{"formula": "ordered Ga0.25Al0.75As0.75Sb0.25", "sg": "R3m, No. 160", "xc": "DD-PBE0", "calculated direct gap Eg,dir [eV]": 1.123}
{"formula": "SnPbK2P2", "sg": "P3m1, No. 156", "xc": "HSE12s", "calculated direct gap Eg,dir [eV]": 1.056}
{"formula": "ordered In0.5Ga0.25Al0.25As", "sg": "P3m1, No. 156", "xc": "B3PW91", "calculated direct gap Eg,dir [eV]": 0.938}
{"formula": "AgSr2O2Br", "sg": "R-3m, No. 166", "xc": "SG4", "calculated direct gap Eg,dir [eV]": 3.084}
{"formula": "KTlPb2Cl6", "sg": "R3", "xc": "WC", "calculated direct gap Eg,dir [eV]": 2.926}
{"formula": "Ga7NAs6", "sg": "I-4m2", "xc": "DD-r²SCANH+SOC", "calculated direct gap Eg,dir [eV]": 0.811}
{"formula": "hawleyite (cadmium sulfide)", "case": "uniaxial strain ε = +1% along [110]", "xc": "HSE06", "calculated direct gap Eg,dir [eV]": 2.062, "directional harmonic mean hole mass ⟨1/mh*⟩⁻¹ [m_e]": 0.369, "E_strained − E_unstrained [meV atom⁻¹]": 0.427, "stress along the uniaxial loading direction (positive for tension) [GPa]": 0.527, "experiment": "unstrained CdS (sphalerite, F-43m): band gap = 2.42 eV (298 K); unstrained CdS (wurtzite, zincblende): hole mass = 0.8 m_e (300 K)"}
{"formula": "ZnPbSeTe", "case": "2D sheet, bilayer, one layer rotated by 180°, Se directly above Zn", "xc": "HISS", "calculated direct gap Eg,dir [eV]": 1.892}
{"formula": "AgYCaTe3", "sg": "Cmcm, No. 63", "xc": "r2SCAN", "calculated direct gap Eg,dir [eV]": 1.280}
{"formula": "SnKScS4", "sg": "Imma, No. 74", "xc": "HSE06", "calculated direct gap Eg,dir [eV]": 1.191}
{"formula": "IrCsTe2", "sg": "R-3m, No. 166", "case": "uniaxial strain ε = +0.75% along [0001]", "xc": "LDA", "calculated direct gap Eg,dir [eV]": 0.868}
{"formula": "ST12 germanium", "xc": "TASK", "calculated direct gap Eg,dir [eV]": 1.057}
{"formula": "C6Al2Cl10N2S4", "sg": "P-1, No. 2", "case": "external pressure of 1.5 GPa", "xc": "HISS", "calculated direct gap Eg,dir [eV]": 1.687}
{"formula": "ZrSe2", "sg": "P21/m", "xc": "TASK", "calculated direct gap Eg,dir [eV]": 1.722, "experiment": "ZrSe2 (P-3m1): smallest direct gap = 1.61 eV"}
{"formula": "SrCaAuSb", "sg": "F-43m", "case": "+0.75% uniaxial strain along [100]", "xc": "LDA (VWN)", "calculated direct gap Eg,dir [eV]": 0.414}
{"formula": "InLaS2", "sg": "R-3m, No. 166", "xc": "HSE06", "calculated direct gap Eg,dir [eV]": 2.737, "directional harmonic mean hole mass ⟨1/mh*⟩⁻¹ [m_e]": 0.347}
{"formula": "MgO2 (magnesium peroxide)", "sg": "Pa-3, No. 205", "xc": "PBEsol", "calculated direct gap Eg,dir [eV]": 4.013, "experiment": "MgO2 (Pa-3): optical gap = 4.41 eV (nanostructure, UV-Vis absorption)"}
{"formula": "C12H4F4Cl2O2", "sg": "P-1, No. 2", "case": "external pressure of 1 GPa", "xc": "M06-SX", "calculated direct gap Eg,dir [eV]": 2.788}
{"formula": "Zn3BeTe4", "sg": "I-42m, No. 121", "case": "under biaxial strain of -2% in the (001) plane", "xc": "PBEsol+D3", "calculated direct gap Eg,dir [eV]": 1.712}
{"formula": "Au2HPS4", "sg": "P1, No. 1", "xc": "HSE06", "calculated direct gap Eg,dir [eV]": 3.188}
{"formula": "Cs2PdClBr3", "sg": "Amm2", "xc": "BLYP", "calculated direct gap Eg,dir [eV]": 1.292}
{"formula": "AlPS2Se2", "sg": "P1, No. 1", "xc": "PBEsol+D3", "calculated direct gap Eg,dir [eV]": 2.078}
{"formula": "ordered Cd0.5Zn0.5S(110) surface", "sg": "I-42d, No. 122", "case": "7.9 Å thick layer", "xc": "HSE06", "calculated direct gap Eg,dir [eV]": 3.054}
{"formula": "HfSc2SrO6", "sg": "R-3, No. 148", "xc": "DD-PBE0+SOC", "calculated direct gap Eg,dir [eV]": 7.386}
{"formula": "K4H2ClBr", "sg": "P2/m", "case": "at 4 GPa", "xc": "evGW0@r²SCAN", "calculated direct gap Eg,dir [eV]": 7.439}
{"formula": "chalcopyrite lithium gallium selenide", "case": "in the LiAlSe2 lattice", "xc": "vdW-DF-C09", "calculated direct gap Eg,dir [eV]": 2.244, "experiment": "unstrained LiGaSe2 (I-42d): band gap = 3.4 eV (powder, optical band gap)"}
{"formula": "Ti2PbO5", "sg": "Pmmn, No. 59", "xc": "optB88-vdW", "calculated direct gap Eg,dir [eV]": 2.343}
{"formula": "C18H4Cl4N4S4", "sg": "P-1, No. 2", "case": "external pressure of 2 GPa", "xc": "rVV10", "calculated direct gap Eg,dir [eV]": 1.117}
{"formula": "open-framework silicon (Si24)", "xc": "HSE06", "calculated direct gap Eg,dir [eV]": 1.124, "experiment": "smallest direct gap = 1.51 eV (single crystal, optical absorption)"}
{"formula": "Nb3TeI7", "sg": "P3m1", "case": "+1.6% uniaxial strain along [11-20], other dimensions held", "xc": "r²SCANh", "calculated direct gap Eg,dir [eV]": 1.180}
{"formula": "BiGaK2O4", "sg": "P2/m, No. 10", "xc": "HSE06", "calculated direct gap Eg,dir [eV]": 3.306}
{"formula": "SiTe2 (silicon ditelluride)", "sg": "I-42d, No. 122", "case": "under uniaxial strain of +1.6% in the [001] direction, other dimensions fixed", "xc": "LDA", "remark": "doubtful: it relaxed to a cell whose proportions differ from the given one's by over 8%", "calculated direct gap Eg,dir [eV]": 1.092}